DFT results

Task: estimate the DSH result for Rb2Hg3Sn2S8 (space group P-1).
Answer: calculated minimum direct energy gap 3.367 eV

Q: What does HSE give for ordered Mg₀.₅Cd₀.₂₅Zn₀.₂₅O (space group #121)?
A: The calculated minimum direct energy gap is 2.989 eV.

Q: What does PBE0 give for ordered Cd₀.₅Zn₀.₅SiAs₂ (space group #82) ((100) biaxial strain, ε = +2%)?
A: The calculated minimum direct energy gap is 2.114 eV, the energy difference ΔE with respect to the unstrained lattice is 6.283 meV atom⁻¹ and the average in-plane stress (tensile positive) is 2.165 GPa.

Task: estimate the HSE result for ilmenite-type MgTiO₃ (uniaxial strain ε = -2.4% along [1-100]).
Answer: calculated minimum direct energy gap 5.346 eV, energy difference ΔE with respect to the unstrained lattice 5.186 meV atom⁻¹ and longitudinal stress in uniaxial tension (+) or compression (−) -6.825 GPa
In the lab, unstrained MgTiO3 (geikielite, R-3) shows a band gap of 3.7 eV.

Q: What does LC-ωPBE+SOC give for ordered Cs₂CdSn₀.₅Si₀.₅ (space group #38) (at the lattice parameters of Cs₄Zn₂SnSi)?
A: The calculated minimum direct energy gap is 4.267 eV.

Task: estimate the GGA-PBEsol result for the LaPdP(11-20) surface (space group #194) (4.2 Å thin film).
Answer: calculated minimum direct energy gap 0.444 eV

Task: estimate the GGA-PBEsol result for Na₂PbHgCl₆ (space group #146) (uniaxial strain ε = +0.75% along [1-100]).
Answer: calculated minimum direct energy gap 2.637 eV

Task: estimate the DD-RSH-CAM result for Ba2Nb2O7 (space group C2/m) (+3% uniaxial strain along [010], other dimensions held).
Answer: calculated minimum direct energy gap 7.685 eV

Q: What does r²SCAN give for Mg2Cd2HgTe5 (space group R3m) (-3.6% biaxial strain in the (0001) plane)?
A: The calculated minimum direct energy gap is 0.971 eV.

Task: estimate the HSE result for ZnV₂O₆ (space group #5) (remark: doubtful: this method may have relaxed the cell to another structure than the given one).
Answer: calculated minimum direct energy gap 4.126 eV
As measured, ZnV2O6 (C2/m) has a smallest direct gap of 2.6 eV (powder, diffuse reflectance).

Q: What does HSE give for ZnMoO₄ (space group #14)?
A: The calculated minimum direct energy gap is 5.966 eV.
Measurements on ZnMoO4 (wolframite, P2/c) find a band gap of 3.22 eV.

Q: What does HSE give for KTlSr₂Br₆ (space group #146)?
A: The calculated minimum direct energy gap is 5.152 eV.

Task: estimate the B3PW91 result for In₅GaAs₆ (space group #156).
Answer: calculated minimum direct energy gap 0.618 eV

Task: estimate the GLLB-SC result for cuprite (Cu₂O) ((111) biaxial strain, ε = -1.5%).
Answer: calculated minimum direct energy gap 1.037 eV
Experimentally, unstrained Cu2O (Pn-3m) has a band gap of 2.2 eV (0 K).

Task: estimate the HSE result for KAu₂PO₄ (space group #121) (at the lattice parameters of KAg₂PO₄) (remark: doubtful).
Answer: calculated minimum direct energy gap 1.802 eV

Q: What does HSE06+D3(BJ) give for TiPt₂SSe₅ (space group #156) (biaxially strained by +3% in the (0001) plane, cell otherwise fixed) (remark: doubtful)?
A: The calculated minimum direct energy gap is 0.465 eV.

Q: What does HSE12s give for the (110) surface of Cs2SeCl6 (space group Fm-3m) (10.9 Å film)?
A: The calculated minimum direct energy gap is 3.567 eV.

Q: What does HSE give for CdCN₂ (space group #166) ((0001) biaxial strain, ε = -1%)?
A: The calculated minimum direct energy gap is 3.754 eV.

Task: estimate the SCAN0 result for HfTi₂SnS₈ (space group #156).
Answer: calculated minimum direct energy gap 2.254 eV

Q: What does r2SCANh give for Mg2Si (space group Fm-3m) (-1.2% uniaxial strain along [001])?
A: The calculated minimum direct energy gap is 2.917 eV.
In experiments on unstrained Mg2Si (antifluorite, Fm-3m), the smallest direct gap is 2.27 eV (E0 transition at k = 0, tentative assignment, electroreflectance).

Q: What does GLLB-SC give for Ba₄SbICl₄ (space group #8)?
A: The calculated minimum direct energy gap is 3.404 eV.

Q: What does DD-r2SCANH give for ZnAl2Se4 (space group R-3m) (+3% biaxial strain in the (0001) plane, other dimensions held)?
A: The calculated minimum direct energy gap is 2.430 eV.
In experiments on unstrained ZnAl2Se4 (I-4), the band gap is 3.5 eV (single crystal, 298 K).

Q: What does PBEsol+D3(BJ) give for 33R-SiC ((11-20) biaxial strain, ε = -0.5%)?
A: The calculated minimum direct energy gap is 2.991 eV.
In the lab, unstrained SiC (cubic, F-43m) shows a smallest direct gap of 6.0 eV (300 K).

Task: estimate the evGW@r2SCAN result for YBiSbInO₆ (space group #146) (pressure: 2 GPa).
Answer: calculated minimum direct energy gap 4.672 eV

Q: What does r2SCAN+D3(BJ)+SOC give for Hg₂Zn₄S₅Se (space group #160) ((0001) biaxial strain, ε = +1%)?
A: The calculated minimum direct energy gap is 0.929 eV.

Task: estimate the M06 result for ZrSb2O6F2 (space group P-3m1).
Answer: calculated minimum direct energy gap 4.928 eV

Task: estimate the r²SCAN result for YLuV2O8 (space group I-4).
Answer: calculated minimum direct energy gap 3.056 eV

Q: What does HISS+SOC give for Pb5Se4Te (space group R-3m) (+1% biaxial strain in the (0001) plane)?
A: The calculated minimum direct energy gap is 0.266 eV, the energy difference ΔE with respect to the unstrained lattice is 1.331 meV atom⁻¹ and the average in-plane stress (tensile positive) is 0.730 GPa.

Q: What does DSH give for ScIn₃BN₅ (space group #160)?
A: The calculated minimum direct energy gap is 1.349 eV.

Task: estimate the B3LYP result for ordered InTe₀.₅S₀.₅ (space group #31) (uniaxial [001] strain of +2%, laterally clamped).
Answer: calculated minimum direct energy gap 2.265 eV

Task: estimate the optB88-vdW result for C7H5Br2NO2 (space group P-1).
Answer: calculated minimum direct energy gap 2.738 eV

Q: What does HSE give for ordered Mg₀.₅Cd₀.₅Se (space group #160) (uniaxial [0001] strain of -3.6%, laterally clamped)?
A: The calculated minimum direct energy gap is 2.416 eV, the energy difference ΔE with respect to the unstrained lattice is 9.591 meV atom⁻¹ and the longitudinal stress in uniaxial tension (+) or compression (−) is -2.993 GPa.